First-principles data

AuCo₂Nb₂ (space group P4/mbm); r²SCAN; Fermi-level density of states g(E_F) in the presence of SOC: 0.59 per eV per atom
Fe₂Na₃S₄ (space group Pnma); r²SCAN; conduction-band effective mass: 9.60 m0
double perovskite bismuth iron chromium oxide; r2SCAN+U and HSE06; stiffness coefficient c11: 248 GPa; stiffness coefficient c12: 130 GPa; stiffness coefficient c13: 63.2 GPa; stiffness coefficient c33: 167 GPa; stiffness coefficient c44: 55.5 GPa; stiffness coefficient c14: 16.2 GPa
In₈P₄As₃Sb (space group P3m1); HISS+SOC (remark: doubtful: the gap is so narrow that the bands may be crossed or inverted); calculated band-gap energy: 0.1 eV
NiAs-type aluminum arsenide (space group P6₃/mmc), -1% isotropic strain within the (0001) plane; GFN1-xTB (tight binding) (remark: doubtful: it relaxed to a cell whose proportions differ from the given one's by over 8%); atomic volume: 17 Å3/atom [experiment: unstrained AlAs (F-43m): volume = 22.67 Å³/atom (diffraction)]
LuOBr (space group P4/nmm); r2SCAN and r2SCAN+rVV10; max. polar LO freq.: 599 cm^-1
Au₃AgY (space group P2₁/m); r²SCAN; spectral extent of optical hyperbolicity: 0.00 eV; average interband ε₂ between 800 and 2500 nm: 40
RbSbO₂ (space group C2/c); r²SCAN; incompressibility: 27 GPa